Simulation summary

compound, space group, experimental value, theory, remark, K/μ, v_l [km/s], transverse elastic wave velocity v_t [km/s], average sound velocity [km/s], Debye temperature θ_D [K], minimum lattice contribution to the thermal conductivity [W m-1 K-1]
Mg2Cu3Al2, R-3m, -, r2SCAN, "metallic, and in good metals electrons carry most of the heat", 1.77, 5.76, 3.27, 3.63, 433, 1.1
V3WMn4 intermetallic, Pmmm, -, r2SCAN, "metallic, and in good metals electrons carry most of the heat", 1.29, 4.97, 3.07, 3.39, 424, 1.1
Ba2Pd2Ag, Immm, -, r2SCAN, "metallic, and in good metals electrons carry most of the heat", 2.79, 3.15, 1.55, 1.74, 173, 0.39
C12H30IN6NaO6, R-3, -, r²SCAN+rVV10, -, 2.23, 3.90, 2.07, 2.31, 335, 1.1
CaGeSi, R-3m, -, r2SCAN, "metallic, and in good metals electrons carry most of the heat", 1.57, 5.76, 3.38, 3.74, 395, 0.87
BaGeO3, P-1, -, r2SCAN, -, 2.53, 4.04, 2.06, 2.31, 261, 0.66
ScGaS2 (scandium gallium sulfide), P6_3/mmc, -, r2SCAN, -, 1.66, 5.11, 2.96, 3.28, 354, 0.81
α-TeO2, P41212, "longitudinal speed of sound 3.472 km/s (tetragonal, 293 K, Hill average from single-crystal constants, ultrasonic pulse), transverse speed of sound 0.62 km/s (slow shear wave), mean speed of sound 1.907 km/s (single crystal, 303 K), Debye temperature 250.5 K (tetragonal, 293 K, from elastic constants, Hill average of measured single-crystal constants)", r2SCAN, -, 1.96, 3.38, 1.86, 2.08, 250, 0.65
PtRuO4, P21/c, -, r2SCAN, -, 2.62, 6.52, 3.28, 3.68, 497, 1.5
ZrNi15Sn4 intermetallic, P4/mmm, -, r2SCAN, "metallic, and in good metals electrons carry most of the heat", 2.18, 5.62, 3.00, 3.35, 428, 1.2
Zr2Au6Al intermetallic, C2/m, -, r2SCAN, "metallic, and in good metals electrons carry most of the heat", 4.00, 3.79, 1.64, 1.85, 210, 0.57
BaGaAlO4, C2, -, r2SCAN, -, 2.01, 5.31, 2.90, 3.24, 388, 1.0
Fe3NiAl4, P4/mmm, -, r2SCAN, "metallic, and in good metals electrons carry most of the heat", 1.76, 6.75, 3.84, 4.27, 546, 1.5
SrLaBi intermetallic, I4/mmm, -, r²SCAN+rVV10, "metallic, and in good metals electrons carry most of the heat", 1.46, 3.20, 1.91, 2.12, 191, 0.36
MgZnSe2, P3m1, -, r²SCAN+rVV10, -, 2.76, 4.50, 2.22, 2.50, 257, 0.59
BaIr4In2Sn4 intermetallic, I-42m, -, r2SCAN, -, 1.70, 4.46, 2.56, 2.84, 301, 0.67